First-principles data

WFeNiIr (I-4m2) by r²SCAN => mean atomic volume 13 Å^3/atom
high-cristobalite AlPO4 by GGA-PBEsol => mean atomic volume 18 Å^3/atom; vs measured: AlPO4 (P3121): volume = 12.86 Å³/atom (diffraction)
Ca6N3ICl2 (P-3m1) by r²SCAN => mean atomic volume 20 Å^3/atom
Mg2Al3InO8 (Cm) by HSE => mean atomic volume 9 Å^3/atom
CdAs2 (I4_122), uniaxially strained by -1.6% along [001] by DFT-LDA => mean atomic volume 24 Å^3/atom
BaTaS3 (P6_3/mmc) by r²SCAN => mean atomic volume 24 Å^3/atom; vs measured: volume = 23.31 Å³/atom (diffraction)
Bi2VO5 (Ama2) by r2SCAN+U => mean atomic volume 14 Å^3/atom
AlTi4W5 (P4/mmm) by r²SCAN => mean atomic volume 16 Å^3/atom
GdYCu2O2Te2 (P4mm) by r²SCAN => mean atomic volume 19 Å^3/atom
V2Mo2Si7Ge (Cm) by GGA-PBEsol => mean atomic volume 13 Å^3/atom
Fe2Ir (I4/mmm) by r²SCAN => mean atomic volume 13 Å^3/atom
NbVF6 (I4/mmm), under biaxial strain of +3% in the (001) plane by GGA-PBEsol => mean atomic volume 17 Å^3/atom
InCuPbS3 (Ama2) by r²SCAN => mean atomic volume 21 Å^3/atom
B1 SrO by PET-OMATPES (a learned potential that was trained on r2SCAN), at its own relaxed structure and not DFT's => mean atomic volume 17 Å^3/atom; vs measured: volume = 17.18 Å³/atom (diffraction)
Hf3CP (Cmcm) by r²SCAN => mean atomic volume 16 Å^3/atom
ZrTiPSe2 (P2/m) by rVV10 => mean atomic volume 21 Å^3/atom